Computed values

Crystal  Symmetry  lab value  Theory  Remark  Result
hexagonal NbGe₂ (niobium digermanide)  #180  Sommerfeld coefficient = 7.35 mJ/(mol K²) (by heat capacity, on a single crystal)  r2SCAN with the coupling to phonons  -  Sommerfeld coefficient γ in r2SCAN 6.84 mJ/(mol K²)
tetragonal AlGaRu₄Sc₂  #123  -  r2SCAN  -  energy above hull 49 meV/atom; cohesive energy 5.49 eV/atom; states at Fermi level 1.07 per eV per atom; unenhanced Sommerfeld coefficient 20.08 mJ/(mol K²); density 8.31 g/cm³
tetragonal Nb₂ZrN  #129  -  PBEsol+DMFT  -  electronic heat capacity coefficient γ 5.608 mJ/(mol K²)
a-Ge₄₃Se₄₀Si₁₇  -  -  r2SCAN+rVV10  a learned potential made the glass  vibrational entropy at 300 K 4.23 k_B per atom; zero-point energy 34.1 meV/atom